First-principles data

* hexagonal SnTi<sub>4</sub>SbN<sub>2</sub> (P-6m2): r2SCAN energy above hull (E<sub>hull</sub>) 67 meV/atom, cohesive energy per atom 5.42 eV atom⁻¹, D(E<sub>F</sub>) 0.63 per eV per atom, bare Sommerfeld coefficient 11.92 mJ/(mol K²), crystal density 6.57 g/cc, formation enthalpy with spin-orbit coupling -1.151 eV atom⁻¹
* orthorhombic FeCoRb<sub>2</sub>S<sub>4</sub> (Fddd): r2SCAN+rVV10 energy above hull (E<sub>hull</sub>) 22 meV/atom, cohesive energy per atom 3.92 eV atom⁻¹, D(E<sub>F</sub>) 0.50 per eV per atom, bare Sommerfeld coefficient 9.44 mJ/(mol K²), crystal density 3.37 g/cc
* monoclinic HfY<sub>2</sub>K<sub>3</sub>S<sub>6</sub> (C2/m): r2SCAN energy above hull (E<sub>hull</sub>) 34 meV/atom, cohesive energy per atom 4.90 eV atom⁻¹, D(E<sub>F</sub>) 0.35 per eV per atom, bare Sommerfeld coefficient 9.8 mJ/(mol K²), crystal density 3.77 g/cc, formation enthalpy with spin-orbit coupling -1.996 eV atom⁻¹
* Ba2MgAu4Zn3 (P-4m2): r2SCAN energy above hull (E<sub>hull</sub>) 33 meV/atom, cohesive energy per atom 2.95 eV atom⁻¹, D(E<sub>F</sub>) 0.44 per eV per atom, bare Sommerfeld coefficient 10.5 mJ/(mol K²), crystal density 9.15 g/cc, formation enthalpy with spin-orbit coupling -0.565 eV atom⁻¹
* cubic Rh<sub>4</sub>BaSb<sub>12</sub> (Im-3): r2SCAN+rVV10 energy above hull (E<sub>hull</sub>) 12 meV/atom, cohesive energy per atom 4.01 eV atom⁻¹, D(E<sub>F</sub>) 0.46 per eV per atom, bare Sommerfeld coefficient 18.5 mJ/(mol K²), crystal density 8.10 g/cc, formation enthalpy with spin-orbit coupling -0.531 eV atom⁻¹
* tetragonal In<sub>4</sub>Ag<sub>8</sub>Ca (I4/mmm): r2SCAN energy above hull (E<sub>hull</sub>) 80 meV/atom, cohesive energy per atom 2.76 eV atom⁻¹, D(E<sub>F</sub>) 0.30 per eV per atom, bare Sommerfeld coefficient 9.2 mJ/(mol K²), crystal density 8.50 g/cc
* rhombohedral Zn<sub>16</sub>PtY<sub>2</sub> (R3m): r2SCAN energy above hull (E<sub>hull</sub>) 6 meV/atom, cohesive energy per atom 2.32 eV atom⁻¹, D(E<sub>F</sub>) 0.32 per eV per atom, bare Sommerfeld coefficient 14.4 mJ/(mol K²), crystal density 8.01 g/cc, formation enthalpy with spin-orbit coupling -0.344 eV atom⁻¹
* tetragonal Ga<sub>3</sub>Ta<sub>5</sub> (I4/mcm): r2SCAN energy above hull (E<sub>hull</sub>) 14 meV/atom, cohesive energy per atom 6.37 eV atom⁻¹, D(E<sub>F</sub>) 0.54 per eV per atom, bare Sommerfeld coefficient 10.24 mJ/(mol K²), crystal density 13.94 g/cc, formation enthalpy with spin-orbit coupling -0.338 eV atom⁻¹ [experimental value: formation enthalpy = -226.4 kJ/mol (powder, direct synthesis calorimetry at 1373 K)]